compound	space group	functional	CT energy (filled bands → 4f) [eV]	rare-earth valence (Hubbard-I)
A-type Eu2O3	P-3m1	the Hubbard-I limit (on PBEsol, with multiplets scaled to measurement)	3.4	3
EuBi₂O₄Cl	P4/mmm, no. 123	the Hubbard-I limit (on PBEsol, with multiplets scaled to measurement)	3.3	3